DFT results

Compound  Space group  System  Functional  Remark  Result  lab value
YLu3Pt4Sb4  P-43m  -  DFT-PBEsol  -  K0 114 GPa  -
NbMnGe  P-62m  -  DFT-PBE  -  formation energy -0.36 eV per atom  -
zinc-blende GaAs  F-43m  -2.4% biaxial strain in the (001) plane, other dimensions held  GLLB-SC  -  conduction-band effective mass 0.05 m_e  unstrained GaAs (F-43m): electron mass 0.067 m_e (bulk)
ZrPt2Si2  I4/mmm  -  LDA (VWN)  -  calculated band gap Eg 0.00 eV  -
SrTiGeO5  C2/c  -  DFT-HSE06  -  calculated Eg^dir 4.54 eV  -
Na2O2  P-62m  -  r²SCAN+rVV10  -  theoretical density 2.71 g cm⁻³; energy relative to competing phases -83 meV per atom; energy of cohesion 3.23 eV per atom  density 2.61 g/cm³
Li2MnCoAs2  P-4m2  (001) face, 18.7 Å thin film  DFT (LDA)  doubtful  magnetization M 0.19 μ_B/atom  -
beta-HgS  F-43m  -  PET-OMAD-S (machine-learned potential)  -  atomic volume 25.3 Å^3/atom  volume 25.05 Å³/atom (diffraction)
CaBeSiO4  P1  -  evGW0 from r²SCAN  -  minimum vertical QP gap in eigenvalue-only self-consistent GW with fixed W (evGW0) 8.93 eV  -
LiBi2O5  C2/c  -  DFT-r2SCAN  -  formation energy -1.17 eV per atom  -
FeTi2S4  Fd-3m  -  DFT-r2SCAN  -  theoretical density 3.61 g cm⁻³; energy relative to competing phases 39 meV per atom; energy of cohesion 4.99 eV per atom; electronic DOS g(EF) 0.74 per eV per atom  FeTi2S4 (heideite, C2/m): density 3.95 g/cm³
InSn2GeTe  P-3m1  -  DFT-HSE06  -  calculated band gap Eg 0.00 eV  -
Y2RhPt4Si3  Ibam  -  DFT-r2SCAN  -  magnetization M 0.00 μ_B/atom  -
GaAl2F9  P4/mmm  -  AM05  -  calculated Eg (direct) 5.882 eV  -
anatase-type SnO2  -  -  PET-OMAD-S (machine-learned potential)  -  Voigt–Reuss–Hill shear modulus 44.68 GPa; E_Hill 122.0 GPa; elastic stiffness coefficient c11 286.8 GPa; elastic stiffness coefficient c12 72.43 GPa; elastic stiffness coefficient c13 113.8 GPa; elastic stiffness coefficient c33 195.1 GPa  SnO2 (P42/mnm): shear modulus 98 GPa (polycrystal, ultrasonic), Young's modulus 236 GPa (298 K)
La2NbReN6  R3  -  r²SCAN+rVV10  -  energy relative to competing phases -20 meV per atom  -
scheelite-type PbWO4  I41/a  -  DFT-HSE06  -  calculated Eg^dir 4.44 eV  band gap 3.9 eV (scheelite)
CdPbSnSe3  P3m1  -  LAK  doubtful  conduction-band effective mass 0.32 m_e  -
BaPdF4  I4/mcm  -  r²SCAN+rVV10  -  magnetization M 0.00 μ_B/atom  -
TaNiP  P-62m  -  DFT-r2SCAN  -  magnetization M 0.00 μ_B/atom  -
Zr2N2IBr  Pmm2  -  r²SCAN+D4  -  electron effective mass for density of states calculations 1.31 m_e; smallest splitting between the lowest and next conduction bands near the conduction band minimum 1.45 eV; effective electron mass mn* in the direction of lowest mass 0.32 m_e; energy separation to the next conduction band at the CBM 1.56 eV; density of states effective mass of holes mdh 2.69 m_e; minimum energy spacing between the highest and second-highest valence bands near the band edge 0.24 eV  -
Nb4CoSi  P4/mcc  -  DFT-r2SCAN  -  atomic volume 15.9 Å^3/atom  -
Mn6OsIr6  I4/mmm  -  DFT-r2SCAN  -  theoretical density 15.50 g cm⁻³; energy relative to competing phases 66 meV per atom; energy of cohesion 5.77 eV per atom; electronic DOS g(EF) 0.57 per eV per atom  -
MgSnP  P4/nmm  -  RPBE+D3  -  formation energy -0.33 eV per atom  -
TaVC  P3m1  -  DFT-PBE  -  formation energy -0.56 eV per atom  -
Li4ZnP2  R3m  -  DFT-r2SCAN  -  calculated Eg^dir 1.66 eV  -
FeBr3  R-3  -  r²SCAN+U+rVV10  -  maximum local magnetic moment 4.00 μB; Js 0.00 T; energy of the lowest non-ferromagnetic order relative to the ferromagnetic state -7 meV per magnetic atom  ordered moment 4.9 μB (single crystal, for Fe, 4.8 K, single-crystal neutron diffraction)
rosiaite-type PbSb2O6  -  (0001) biaxial strain, ε∥ = +2%, ε⊥ = 0  PET-MAD-S 1.6 (machine-learned potential)  -  strain energy per atom 12.30 meV per atom; half-trace of the in-plane stress tensor (compression negative) 6.381 GPa  -
rutile-type SiO2  -  -  PET-OMAD-S (machine-learned potential)  -  atomic volume 7.9 Å^3/atom  volume 7.79 Å³/atom (diffraction)
NiMn2Fe2Se5  C2  -  DFT-r2SCAN  -  theoretical density 4.93 g cm⁻³; energy relative to competing phases 75 meV per atom; energy of cohesion 3.84 eV per atom; electronic DOS g(EF) 0.14 per eV per atom  -
Ba8Mn13Pd3O40  P-1  -  r²SCAN+U  the magnetic order is undecided  maximum local magnetic moment 2.69 μB; Js 0.21 T; energy of the lowest non-ferromagnetic order relative to the ferromagnetic state -52 meV per magnetic atom  -
BaCu4Sb12  Im-3  -  a learned potential, Reuss's bound at 300 K, on a structure that the potential relaxed and DFT didn't  -  KR (300 K, MLIP) 63.2 GPa  -